AcCaRhZn [Amm2] by r2SCAN meta-GGA => g(EF) 0.58 per eV per atom
Cu2Al [Fm-3m] by DFT (PBEsol) (remark: doubtful: the cell is unstable against strain in DFT) => C11 87.10 GPa, C12 105.2 GPa, C44 -1.62 GPa
ilmenite-type zinc metagermanate, +2.25% [0001]/[1-100] shear strain by GLLB-SC => calculated minimum direct band gap 4.690 eV
CaPb4Se5 [I4/mmm], temperature: 300 by r2SCAN+rVV10 => maximum directional lattice thermal conductivity at 300 K from the Boltzmann transport equation with r2SCAN 1.77 W/m·K, isotropic average of the lattice thermal conductivity tensor at 300 K without isotopic disorder (phonon Boltzmann equation, r2SCAN meta-GGA) 1.56 W/m·K, Γ_4ph/Γ_total of heat-carrying phonons at 300 K (r2SCAN, BTE) 13.5 %, Λ at κ_cum/κL = 0.5 (r2SCAN phonon BTE, 300 K) 5.7 nm, a-axis lattice thermal conductivity at 300 K (r2SCAN, phonon BTE) 1.77 W/m·K, κL along b at 300 K (r2SCAN, phonon BTE) 1.77 W/m·K
AlNTi2 [P6_3/mmc] by r2SCAN meta-GGA => shear modulus G 130 GPa, E 311 GPa; vs measured: shear modulus 112 GPa (ultrasonic pulse echo), Young's modulus 277 GPa (211 MAX phase)
pyrochlore In2Ir2O7 by r2SCAN meta-GGA => magnetic moment per atom 0.18 μ_B/atom
AgS3SrY [Pnma], S-site vacancy, 4c site (0.12, 0.25, 0.87), most favorable growth conditions for this defect by r2SCAN with HSE06 band edges (remark: further charges may be stable) => formation energy with the Fermi level at midgap 1.91 eV
GeNb [P2_13] by r2SCAN meta-GGA => cell volume per atom 16.9 Å3/atom
Al2Ga2In3Sb7 [R3m] by DFT (PBEsol) => compression modulus 47 GPa
bilayer iridate Ir2O7Sr3 [I4/mmm] by r2SCAN meta-GGA => ρ 7.94 g/cm3
ordered MgSn0.5Si0.5P2 [I-4] by HISS => calculated HISS band gap 2.61 eV, calculated difference between the lowest direct and fundamental band gaps (E_dir − Eg) in HISS 0.00 eV
TiB [Pnma] by WC => N(E) within ~0.4 eV of EF 0.555 states/eV per atom